| Compound | Symmetry | System | Method | Remark | Result | lab value |
|---|---|---|---|---|---|---|
| CaEu(OH)2Cl2 | P3m1 | - | DFT-r2SCAN | - | Eu 5d orbital occupancy per atom 0.9; centre of gravity of the occupied Eu 5d states with respect to the top of the valence band -6.26 eV; Eu 4f orbital occupancy per atom 6.9; centre of gravity of the occupied Eu 4f states with respect to the top of the valence band -0.19 eV; O 2p orbital occupancy per atom 5.1; centre of gravity of the occupied O 2p states with respect to the top of the valence band -6.39 eV | - |
| K2GaAlTe4 | I-4 | - | r2SCAN+rVV10 | - | average electron effective mass 1.70 mₑ | - |
| Ba5Pt | Cm | - | DFT-r2SCAN | - | Bader volume averaged over Ba sites 55.5 Å³; Bader volume averaged over Pt sites 47.4 Å³ | - |
| LaNiAs2 | P4/nmm | - | DFT-r2SCAN | - | Fermi-level DOS projected onto La 5d orbitals (per eV per La atom) 0.66; Fermi-level DOS projected onto La 4f orbitals (per eV per La atom) 0.12; Fermi-level DOS projected onto Ni 3d orbitals (per eV per Ni atom) 1.36; Fermi-level DOS projected onto As 4s orbitals (per eV per As atom) 0.030; Fermi-level DOS projected onto As 4p orbitals (per eV per As atom) 0.49 | - |
| La4N2Te3 | C2/m | - | r2SCAN+rVV10 | - | convex hull distance ΔE_hull 33 meV/atom; E_coh 5.67 eV per atom; mass per unit volume 6.21 g/cm³; formation energy per atom including spin-orbit coupling -1.890 eV per atom | - |
| I-copper tungsten sulfide | I-42m | - | DFT (LDA) | - | calculated bandgap 1.4 eV | optical gap = 2.1 eV (roughly, at an unstated temperature, by diffuse reflectance, on a powder) |
| BaZn3Si | P4/nmm | - | DFT-HSE06 | - | calculated bandgap 0.0 eV | - |
| Ag2InBS4 | I-4 | - | DFT-r2SCAN | - | B/G ratio 4.16; longitudinal wave speed cL 4.49 km s⁻¹; transverse sound velocity 1.92 km s⁻¹; average speed of sound 2.17 km s⁻¹; Debye temperature θD 237 K; κL,min 0.62 W m-1 K-1 | - |
| NaBaHgSb | F-43m | - | WC | - | direction-averaged hole mass mh (harmonic mean) 1.507 mₑ | - |
| CaNi4Zn8 | I4/mmm | - | DFT-r2SCAN | - | L* 79; CIELAB a* (+ red, − green) 1; b* -1; chroma (C*ab) 2 | - |
| K7CaLu2B15O30 | R32 | - | DFT-r2SCAN | - | elastic shear modulus 21.5 GPa; Young's modulus E 55.8 GPa; Poisson's ratio 0.30; mass per unit volume 2.91 g/cm³; hydrostatic bulk modulus 46.3 GPa; universal anisotropy factor AU 4.4 | - |
| BiSb5Te9 | P3m1 | neutral Te vacancy defect (Vac_Te) (site 1 of 9), 45-atom cell, from the pure elements | r2SCAN+D3(BJ) | - | defect formation energy 1.7 eV | - |
| BaSi4O9 | P321 | K on Ba's site | DD-RSH-CAM | further charges may be stable | (0/-1) defect level above the top of the valence band 2.22 eV; (0/-1) defect level below the bottom of the conduction band 6.49 eV | - |
| SrPd2GeAs | I4mm | - | DFT-r2SCAN | - | bulk modulus 90 GPa | - |
| Y2Ni3PtGa2 | P3m1 | - | DFT-r2SCAN | - | L* 77; CIELAB a* (+ red, − green) 6; b* 2; chroma (C*ab) 6 | - |
| SrPd2Ga3 | Cmcm | - | DFT-r2SCAN | - | E_form -0.7 eV per atom | - |